| Crystal | Symmetry | Case | Theory | Remark | Result | observed |
|---|---|---|---|---|---|---|
| Ag2GeTe3 | Imm2 | - | DFT (r2SCAN) | - | work of adhesion on sapphire(0001) (r2SCAN) 0.19 J/m²; interfacial energy with sapphire(0001) (r2SCAN) 1.90 J/m²; r2SCAN ratio of work of adhesion on sapphire(0001) to work of cohesion 0.46 | - |
| Ga$_2$Au$_4$TiSc | P4/mmm | - | DFT (r2SCAN) | - | magnitude of the Ti quadrupole coupling constant 0.675 MHz; highest Ti NQR frequency 0.145 MHz | - |
| Zr$_4$Si$_2$CN | P$\bar{3}$m1 | - | MS1 | - | near-Fermi-level density of states (DOS, window half-width ≈ 0.2 eV) 0.350 states/eV per atom | - |
| ordered ZnS$_{0.6}$Se$_{0.4}$ | I$\bar{4}$m2 | - | DFT (PBEsol) | - | average volume per atom 20.4 Å3/atom | - |
| Ga$_2$Pd$_2$Ba | C2/c | - | DFT (r2SCAN) | - | average volume per atom 22.3 Å3/atom | - |
| Hf$_3$MgS$_6$ | C2/m | wavelength: 633, thickness: 10 | r2SCAN+rVV10 | - | colour coordinate a* 1; b* (yellowness/blueness) -24; chroma 24; solar-weighted absorptance of a planar surface 62 %; visible light transmittance of a film 10 nm thick 89 %; width of the hyperbolic energy window 0.77 eV | - |
| AlAg$_5$ | P4/mmm | [100] axis strained uniaxially by -1.5% | DFT (PBEsol) | - | minimum optical phonon frequency ω$_{min}$ at the Γ point (imaginary modes negative) 57.01 cm-1 | - |
| Au$_6$Nb$_2$Hf | R$\bar{3}$m | - | DFT (r2SCAN) | - | Hf-5d N(E$_F$) per eV per Hf atom 0.70; Nb-4d N(E$_F$) per eV per Nb atom 0.75; Au-5d N(E$_F$) per eV per Au atom 0.067 | - |
| CsMnCr(CN)6 | F-43m | - | DFT (r2SCAN) | - | valence band effective density of states N$_v$ at 300 K 1.7e+21 cm^-3; spacing between the uppermost valence band and the next one of like spin 0.00 eV; energy separation between the spin-up and spin-down valence-band maxima 1.72 eV | - |
| Pu$_2$AgF$_8$ | C2/m | - | DFT (r2SCAN) | - | Fermi-level DOS including spin-orbit effects 0.87 per eV per atom | - |
| ScBr3 | C2/m | - | DFT (r2SCAN) | - | r2SCAN band gap before spin-orbit correction 3.16 eV | ScBr3 (R-3): optical gap = 3.5 eV (p to d band edge, approximate, optical absorption) |
| C$_{10}$H$_4$ClNO$_2$S$_2$ | Pnma | - | r2SCAN+rVV10 | - | shortest H–Cl distance 2.92 Å | - |
| Pt$_8$Ti | I4/mmm | - | DFT (r2SCAN) | - | phonon energy ħω below which 50% of the resistivity ρ(77 K) arises 12 meV | - |
| Ti2Nb2C3 | C2/m | - | DFT (r2SCAN) | - | width of the hyperbolic energy window 0.00 eV; chroma 3; CIELAB L* 75; colour coordinate a* 2; b* (yellowness/blueness) 2; plasma energy (minimum over polarisation directions) 2.82 eV | - |
| Ga$_4$As$_2$O$_9$ | P2/m | - | DD-RSH-CAM with spin-orbit coupling | - | calculated energy band gap 5.49 eV | - |
| InAuMg$_2$S$_4$ | I$\bar{4}$2m | - | r2SCAN shifted to the HSE06 gap | - | long-wavelength index of refraction 2.32; ε$_∞$ 5.37; refractive index at 589 nm 2.54; birefringence in the long-wavelength limit 0.054; optical anisotropy Δn (589 nm) 0.130; threshold energy for direct absorption of 1 per micrometer 2.19 eV | - |
| TaCoRuGa | F-43m | - | r2SCAN with spin–orbit coupling | - | MCA constant -1.10 MJ/m³; magnetic anisotropy energy (MAE) -0.38 meV per magnetic atom | - |
| amorphous Sb44Ge21Se24Te11 | - | - | r2SCAN with HSE06's shift | a learned potential made the glass | refractive index at 1550 nm 4.730 | - |
| rhodium vanadate | P2$_1$ | nonmagnetic calculation | r2SCAN+U | - | ρ 6.07 g cm⁻³ | - |
| BaPtTeO6 | P312 | - | GW (G₀W₀@HSE06) | - | calculated energy band gap 4.92 eV | - |
| TiAg$_4$S$_5$ | I4 | - | DFT (r2SCAN) | - | m$_e$* in the ab plane 0.40 m0; electron mass parallel to the c-axis 7.7 m0 | - |
| CuAg$_2$SrCl$_6$ | P1 | - | r2SCAN+rVV10 | - | electron effective mass m$_n$* (density of states) 16 m0; effective conduction band density of states (300 K) 1.6e+21 cm^-3; splitting between the lowest CB and the next like-spin CB 2.66 eV; m$_h$* 6.6 m0; effective hole mass for density of states calculations 8.0 m0; valence band effective density of states N$_v$ at 300 K 5.7e+20 cm^-3 | - |
| LiNiSi | Pnma | - | DFT (r2SCAN) | - | width of the hyperbolic energy window 0.00 eV; chroma 5; CIELAB L* 80; colour coordinate a* -1; b* (yellowness/blueness) 5; plasma energy (minimum over polarisation directions) 3.91 eV | - |
| InGd$_3$O$_6$ | R$\bar{3}$ | - | DFT (r2SCAN) | - | Λ at κ$_{cum}$/κ$_L$ = 0.5 (r2SCAN phonon BTE, 300 K) 116.4 nm; 4ph scattering rate Γ$_{4ph}$ normalised by the total rate for heat-carrying modes at 300 K (BTE with r2SCAN force constants) 2.8 % | - |
| AlAuMg$_2$Se$_4$ | I$\bar{4}$2m | conduction electrons | r2SCAN with spin–orbit coupling | - | thermopower at 900 K for a doping level of 1e+18 cm⁻³ -420 uV/K; thermopower at 900 K for a doping level of 1e+19 cm⁻³ -230 uV/K; thermopower at 900 K for a doping level of 1e+20 cm⁻³ -84 uV/K | - |
| diamond (carbon) | - | - | DFT (r2SCAN) | - | r²SCAN-calculated energy gap at 300 K 3.99 eV | band gap = 5.5 eV (diamond, 300 K) |
| BiAgP$_2$S$_6$ | P$\bar{1}$ | - | hybrid DFT (HSE06) | it relaxed far from the starting structure | calculated E$_g$^dir 2.30 eV | band gap = 1.7 eV (powder, 295 K, diffuse reflectance) |
| InGa2AlN2As2 | Cm | - | SevenNet-0 (machine-learned potential) | doubtful: it relaxed to a cell whose proportions differ from the given one's by over 8% | minimum optical phonon frequency ω$_{min}$ at the Γ point (imaginary modes negative) 50.93 cm-1 | - |
| AuSr$_2$P | R$\bar{3}$m | - | rMS-RPBEl | - | average volume per atom 33.3 Å3/atom | - |
| CoCeSiGe$_2$ | I4mm | - | hybrid DFT (HSE06) | - | calculated energy band gap 0.00 eV | - |
| Sn$_4$PbSe$_5$ | C2/m | biaxial ε$_∥$ = +1.2%, (001) plane | DFT (r2SCAN) | - | longest Pb–neighbour distance in the first coordination sphere 3.094 Å; strain perpendicular to the (001) plane -0.816 % | - |
| bilayer with SiH on top of BiITe | - | - | r2SCAN+rVV10 with HSE06 band edges | this method failed a lab check: barrier for holes | VBO (bottom layer relative to the top layer) -0.215 eV | - |